Computed values

Formula, Symmetry, Case, Method, Remark, Result, expt.
"crystalline TaZrC2 electrode on Al2O3, interfacial oxygen 7 nm⁻²", -, -, r²SCAN with HSE06 band edges, a learned potential made the glass; doubtful, Schottky barrier to the valence band 3.771 eV, -
orthorhombic YGe3, No. 63, -, DFT (r2SCAN), -, net magnetization 0.00 μ_B/atom, -
cubic ZrNbFe2, No. 225, -, DFT (r2SCAN), -, unscreened free-electron (Drude) plasma energy 3.94 eV; lowest plasmon energy 11.74 eV; solar-weighted absorptance of an optically thick sample 39 %; T_lum (film thickness 10 nm) 15 %; ⟨ε2^inter⟩ (800–2500 nm) 41, -
SrB2S4, I4/m, -, DFT (r2SCAN), -, cell volume per atom 19.5 Å³ per atom, SrB2S4 (R-3): volume = 21.93 Å³/atom (diffraction)
orthorhombic IrSbS, No. 29, p-type conduction, HSE06+SOC, -, Seebeck coefficient S at T = 900 K and doping concentration 1e+18 cm⁻³ 764 uV/K; Seebeck coefficient S at T = 900 K and doping concentration 1e+19 cm⁻³ 566 uV/K; Seebeck coefficient S at T = 900 K and doping concentration 1e+20 cm⁻³ 368 uV/K; Seebeck coefficient S at T = 900 K and doping concentration 1e+21 cm⁻³ 176 uV/K, -
"B_Si substitutional defect at the Si(110)-SiO2 interface, graded-interface model", -, 1.59×10¹⁴ per cm², hybrid DFT (HSE06), a nearly equal site gives another shift; includes band bending; this method puts another site lower; an idealized interface; this method failed its lab check, "ΔV_dopant (electron energy, SiO2 − Si) 0.42 eV", -
tetragonal La3AuGa2, No. 123, -1.5% biaxial strain in the (001) plane, PET-OMat-S (machine-learned potential), -, min. optical phonon freq. at Γ (imag. as negative) 48.95 cm⁻¹, -
Hf2Ga2Al, Fdd2, "(100) surface, 4.7 Å film", HSE03, -, density of states within about 0.2 eV of the Fermi energy 0.520 states/eV per atom, -